Simulation summary

orthorhombic intermetallic Ni3PtAg5 (Imm2), no spin | DFT (PBEsol) | lattice constant a 3.825 Å | lattice constant b 8.243 Å | lattice constant c 8.217 Å | density 11.67 g/cm³ | mean distance to the nearest neighbour 2.578 Å
tetragonal hafnium germanide (Hf3Ge2) (P4/mbm) | LAK | lattice constant a 7.178 Å | lattice constant c 3.745 Å; vs experiment: a = 7.06, c = 3.72 Å (U3Si2 type)
fayalite (iron orthosilicate) | r2SCAN+D4 | lattice constant a 10.350 Å | lattice constant b 6.041 Å | lattice constant c 4.813 Å; vs experiment: a = 10.46, b = 6.082, c = 4.815 Å (153 K, diffraction, on the paper's own axes)
Pb4(BO3)2(SO4) (P21/c) | DFT (PBEsol) | lattice constant a 6.925 Å | lattice constant b 15.941 Å | lattice constant c 9.542 Å | cell angle β 109.54 degrees
triclinic YMnGeO5 (P-1), point defect Sb_Ge, 1 in 4 | HSE06 hybrid DFT | lattice constant a 5.512 Å | lattice constant b 5.750 Å | lattice constant c 7.021 Å | mean distance from the doped site to its 4 nearest neighbours 1.927 Å | change in volume per atom 2.775 %
CsPb2F5 (I4/mmm) | r2SCAN meta-GGA | lattice constant a 4.731 Å | lattice constant c 13.85 Å | density 6.885 g/cm³ | mean distance to the nearest neighbour 2.450 Å | shortest distance from Pb to its first shell of neighbours 2.319 Å | longest distance from Pb to its first shell of neighbours 2.398 Å
monoclinic intermetallic Sr4GaBi (C2/c), point defect Pb_Bi, 1 in 4 | r2SCAN meta-GGA | lattice constant a 10.44 Å | lattice constant b 15.02 Å | lattice constant c 7.255 Å | mean distance from the doped site to its 8 nearest neighbours 3.518 Å | change in volume per atom 0.129 %
In4Al2N3As3 (P3m1) | r2SCAN meta-GGA | lattice constant a 3.790 Å | lattice constant c 18.96 Å | density 5.491 g/cm³ | mean distance to the nearest neighbour 2.218 Å
hexagonal KCdCO3F (P-6c2), point defect N_O, 1 in 18 | r2SCAN meta-GGA | lattice constant a 5.125 Å | lattice constant c 8.897 Å | mean distance from the doped site to its nearest neighbour 1.306 Å | change in volume per atom 0.594 %
LiYF4 (I41/a) | HSE06+D3 | lattice constant a 5.124 Å | lattice constant c 10.678 Å; vs experiment: a = 5.167, c = 10.733 Å (scheelite)
triclinic KB3S5 (P1) | HSE06 hybrid DFT | lattice constant a 5.466 Å | lattice constant b 6.053 Å | lattice constant c 6.390 Å | density 2.006 g/cm³ | mean distance to the nearest neighbour 1.976 Å
Nb5Te4 (I4/m), P substituting for Te, 1 in 12 | r2SCAN meta-GGA | lattice constant a 10.32 Å | lattice constant c 3.681 Å | mean distance from the doped site to its 6 nearest neighbours 2.612 Å | change in volume per atom -2.015 %
ZnN2F2 (C2/m) | r2SCAN+D3(BJ) | lattice constant a 5.481 Å | lattice constant b 3.165 Å | lattice constant c 7.948 Å | density 3.165 g/cm³ | mean distance to the nearest neighbour 1.669 Å | mean distance from Zn to its 6 nearest neighbours 2.053 Å
trigonal Al3BN2P2 (P3m1) | r2SCAN meta-GGA | lattice constant a 3.299 Å | lattice constant c 11.14 Å | density 2.874 g/cm³ | mean distance to the nearest neighbour 1.898 Å | shortest distance between two atoms 1.589 Å
trigonal Ge2Sn4Se5Te (P3m1) | r2SCAN meta-GGA | lattice constant a 4.167 Å | lattice constant c 21.74 Å | density 5.803 g/cm³ | mean distance to the nearest neighbour 2.814 Å | shortest distance from Te to its first shell of neighbours 2.833 Å | longest distance from Te to its first shell of neighbours 3.383 Å
antiferrodistortive strontium titanate, point defect Rh_Ti, 1 in 8 | r2SCAN meta-GGA | lattice constant a 5.519 Å | lattice constant c 7.867 Å | mean distance from the doped site to its 6 nearest neighbours 1.980 Å | change in volume per atom 0.046 %